iron iridium silicide (Fe₃IrSi₄) [R3, rhombohedral] was studied in PBEsol, where its unit-cell edge length a equals 6.358 Å and its lattice constant c equals 7.825 Å.
Within PBEsol, the Ba_{Cs} defect in cesium scandium thallium chloride (CsScTl₂Cl₆) [R3, rhombohedral] (1 out of 4) is found to have a unit-cell edge length a of 7.646 Å, a lattice constant c of 19.33 Å, an avg. dopant–NN distance (6 neighbors) of 3.066 Å and a relative change in volume per atom of -2.760 %.
Within revPBE+D3, trigonal lithium hexafluorozirconate is found to have a unit-cell edge length a of 5.031 Å and a lattice constant c of 4.689 Å. When Li2ZrF6 (P-31m) is measured, a = 4.973, c = 4.658 Å (diffraction).
SrZn3Ga9 [C2/m] was studied in PBEsol, where its unit-cell edge length a equals 5.105 Å, its b equals 14.90 Å, its lattice constant c equals 6.701 Å and its ∠(a, c) of the conventional cell equals 112.0 deg.
Within PBEsol, V₂Al intermetallic [I4/mmm, tetragonal] is found to have a unit-cell edge length a of 3.091 Å, a lattice constant c of 8.677 Å, a mass density of 5.162 g cm⁻³, a mean nearest-neighbor separation of 2.547 Å and a smallest separation between any vanadium atom and another atom of 2.467 Å.
LuPd3 [Pm-3m] was studied in vdW-DF-cx, where its unit-cell edge length a equals 4.025 Å. As measured, it has a = 4.029 Å (diffraction).
SrO₂ (strontium peroxide) [Cmcm, orthorhombic] ((001)-plane biaxial strain: +2%) was studied in r2SCAN, where its unit-cell edge length a equals 5.281 Å, its b equals 8.402 Å, its lattice constant c equals 4.856 Å, its mass density equals 3.688 g cm⁻³, its mean nearest-neighbor separation equals 1.852 Å and its shortest Sr–neighbor distance in the first coordination shell equals 2.552 Å. Measurements on unstrained SrO2 (I4/mmm) find a density of 4.78 g/cm³.
MnAl₂Ga intermetallic [P6₃/mmc, hexagonal] (spin spiral, turn angle 90°) was studied in PBEsol, where its unit-cell edge length a equals 4.115 Å, its lattice constant c equals 7.914 Å, its mass density equals 5.111 g cm⁻³ and its mean nearest-neighbor separation equals 2.477 Å.